* CeB2C (R-3m, rhombohedral): DFT-r2SCAN λ_dip (reflectance) 620 nm, reflectance R(λ_dip) 45 %
* a-(In2O3)0.626(ZnO)0.374: DFT-r2SCAN (remark: a learned potential made the glass) ε(0) 15.484
* a-(ZrO2)0.528(Ta2O5)0.227(HfO2)0.16(SiO2)0.086: r2SCAN with HSE06's shift (remark: a learned potential made the glass) theoretical E_Tauc 4.94 eV, n at 633 nm 2.105
* Sr2YNbO6 (P21/c), electrons: HSE06 + spin-orbit coupling Seebeck coefficient at 900 K and a carrier concentration of 1e+18 cm⁻³ -760 μV/K, Seebeck coefficient at 900 K and a carrier concentration of 1e+19 cm⁻³ -562 μV/K, Seebeck coefficient at 900 K and a carrier concentration of 1e+20 cm⁻³ -367 μV/K, Seebeck coefficient at 900 K and a carrier concentration of 1e+21 cm⁻³ -185 μV/K
* La7C3I10 (P-1, triclinic): r2SCAN+rVV10 total spin magnetic moment with spin-orbit coupling 0.19 μB per formula unit
* GdRhSi (Pnma, orthorhombic), (110) surface plane, 7.3 Å film: HISS theoretical band gap 0.00 eV
* Li3H3P2 (Pm): DFT-r2SCAN directional harmonic mean hole mass ⟨1/mh*⟩⁻¹ 0.694 mₑ
* Au3SbS3 (R3c, rhombohedral): DFT-r2SCAN mh (∥ ab) 0.84 mₑ, hole eff. mass (c direction) 0.75 mₑ
* Ge5Se4S (Cc, monoclinic): r2SCAN+rVV10 enthalpy of formation -0.25 eV atom⁻¹
* CsDyCdTe3 (Cmcm, orthorhombic): r2SCAN+rVV10 elastic stiffness C44 8.9 GPa, elastic stiffness C55 18.3 GPa, elastic stiffness C66 15.0 GPa
* ZnCdSSe (Pmm2): DFT-HSE06 theoretical band gap 2.02 eV [measured: Cd0.5Zn0.5S0.5Se0.5 (wurtzite, P63mc): band gap = 2.45 eV (film, 300 K, optical transmission)]
* InTiVF6 (C2/c, monoclinic): r2SCAN+U magnetic moment per atom 0.00 μB/atom